Formula & Space group & Case & measured & Theory & Remark & Result \\
\hline
4H-ZnSe & P63mc & holes & - & HSE06+SOC & - & S at carrier concentration 1e+18 cm⁻³ and T = 900 K 643 μV K⁻¹; S at carrier concentration 1e+19 cm⁻³ and T = 900 K 446 μV K⁻¹; S at carrier concentration 1e+20 cm⁻³ and T = 900 K 252 μV K⁻¹; S at carrier concentration 1e+21 cm⁻³ and T = 900 K 100 μV K⁻¹ \\
O4PSb & P21/m & interstitial oxygen & - & r2SCAN+rVV10 with HSE06 band edges & - & number of unpaired electrons per defect of charge +2 0.00; number of unpaired electrons per defect of charge 0 0.00; number of unpaired electrons per defect of charge -1 1; number of unpaired electrons per defect of charge -2 0.00 \\
P-4m2 InGaAs2(112) [zincblende (110)]/F-43m CuBr(110) interface & - & - & - & r2SCAN+rVV10 & - & W_sep 0.84 J m⁻²; minimum film–substrate interatomic distance 2.28 Å; interface dipole energy -0.25 eV \\
Cl2IPu & Cmcm & - & - & r2SCAN+rVV10 & - & enthalpy of formation -2.1 eV/atom \\
MnPdS3Se & Cm & +1.6% [010] uniaxial strain, lateral dimensions fixed & - & DFT (LDA) & - & largest local magnetic moment (spin contribution) 2.678 Bohr magnetons \\
pyrochlore-type O7Sc2Si2 & - & substitutional manganese on the silicon site & - & r2SCAN, against HSE06's band edges & - & depth of the donor charge transition level from the CBM 4.93 eV; acceptor ionization energy 3.98 eV; depth of the deepest CTL from the closest band edge 1.69 eV; photon energy ħω_max at the maximum of the defect emission band 3.17 eV; classical capture barrier 3.11 eV \\
Ag2ZnSiS4 & I-4 & -4.5% biaxial strain in the (001) plane & - & DFT-PBEsol & - & E_strained − E_unstrained 19.54 meV atom⁻¹; average in-plane stress (σxx + σyy)/2 (tensile > 0) -3.504 GPa \\
B4YZr & P6/mmm & 1/1 SL & - & optB88-vdW & - & average volume per atom 11 Å³ per atom \\
amorphous ZTO (Zn:Sn = 70:30) & - & - & - & r2SCAN+rVV10 & a learned potential made the glass & density ρ 6.049 g cm⁻³; tensile modulus 108.366 GPa; average number of nearest neighbors per cation 4.758; mean bond length ⟨d⟩ 2.022 Å; per-atom formation energy -1.641 eV/atom \\
USn & R-3m & +1.6% uniaxial strain along [0001] & - & DFT (LDA) & - & density of electronic states g(E) within roughly 0.2 eV on either side of the Fermi level 2.438 states/eV per atom; average Fermi velocity 2.344 10⁵ m/s; degree of spin polarisation around EF 37.58 %; largest local magnetic moment (spin contribution) 1.604 Bohr magnetons; E_strained − E_unstrained 3.320 meV atom⁻¹; tension-positive uniaxial stress 2.975 GPa \\
Al13Ca3Gd9N4O44Si7 & C2 & - & - & DFT-r2SCAN & - & enthalpy of formation -3.2 eV/atom \\
C14H10CdO6 & P2/c & - & - & DFT-HSE06 & - & calculated bandgap in the monolayer limit 4.43 eV \\
InF3 & R-3c & electrons & - & HSE06+SOC & - & peak τ-scaled power factor σS²/τ at room temperature 3.0 ×10¹⁰ W/(m K² s); peak τ-scaled power factor σS²/τ at 600 K 8.3 ×10¹⁰ W/(m K² s); peak τ-scaled power factor σS²/τ at 900 K 15 ×10¹⁰ W/(m K² s) \\
h-BN & P63/mmc & +1.5% [1-100] uniaxial strain, lateral dimensions fixed & unstrained BN (hexagonal, AA' stacking, P63/mmc): highest zone-centre phonon = 1367 cm⁻¹ (infrared spectroscopy) & GFN1-xTB (tight binding) & without LO-TO splitting & highest optical phonon frequency at Γ 1220 cm⁻¹ \\
C22H16AgN2O8S8 & P-1 & - & - & r2SCAN+rVV10 & - & average net Bader charge per Ag atom 0.42 e; average net Bader charge per C atom 0.34 e; average net Bader charge per O atom -1.12 e; average net Bader charge per N atom -1.39 e; average net Bader charge per H atom 0.09 e; average net Bader charge per S atom 0.31 e \\
AsRuTe & P21/c & - & - & DFT-r2SCAN & - & low-frequency dielectric constant 26 \\